Simulation summary

NiSi2 (space group Fm-3m, cubic)
functional: DFT (r2SCAN)
electron-phonon resistivity at 300 K: 12 μΩ-cm
measured: resistivity = 50 μΩ cm (295 K)

TaAu3 (space group P4/mmm, tetragonal)
functional: DFT (PBEsol)
electron-phonon resistivity at 300 K: 11 μΩ-cm

Sc5Ni4Ga (space group P4/mmm, tetragonal)
functional: DFT (r2SCAN)
electron-phonon resistivity at 300 K: 17 μΩ-cm

Ba2PtCu (space group R3m, rhombohedral)
functional: DFT (r2SCAN)
electron-phonon resistivity at 300 K: 35 μΩ-cm

SrPtSi (space group P213)
functional: DFT (r2SCAN)
electron-phonon resistivity at 300 K: 23 μΩ-cm

TaV3Zn2C2 (space group P3m1, trigonal)
functional: DFT (r2SCAN)
remark: doubtful
electron-phonon resistivity at 300 K: 116 μΩ-cm

TaZrN2 (space group P-62m, hexagonal), lattice fixed to that of TaNbN2
functional: DFT (r2SCAN)
electron-phonon resistivity at 300 K: 22 μΩ-cm

Ca2Ir3Al9 (space group Cmcm, orthorhombic)
functional: DFT (r2SCAN)
electron-phonon resistivity at 300 K: 35 μΩ-cm

SrRuCoAs2 (space group I-4m2, tetragonal)
functional: DFT (PBEsol)
electron-phonon resistivity at 300 K: 41 μΩ-cm

Ta5Se2 (space group I4/mmm, tetragonal)
functional: DFT (r2SCAN)
electron-phonon resistivity at 300 K: 60 μΩ-cm

ordered Hf0.25Zr0.75C (space group Pm-3m, cubic)
functional: DFT (r2SCAN)
electron-phonon resistivity at 300 K: 18 μΩ-cm

Zr2TaNbGe2 (space group P-4m2)
functional: DFT (r2SCAN)
electron-phonon resistivity at 300 K: 18 μΩ-cm

Zr5CuBi3 (space group P63/mcm, hexagonal)
functional: PBEsol + spin-orbit coupling
electron-phonon resistivity at 300 K: 51 μΩ-cm

ZrCuZn2 (space group F-43m, cubic)
functional: DFT (PBEsol)
electron-phonon resistivity at 300 K: 20 μΩ-cm

Y2CuTe (space group R3m, rhombohedral), lattice fixed to that of Y2PdTe
functional: DFT (PBEsol)
electron-phonon resistivity at 300 K: 93 μΩ-cm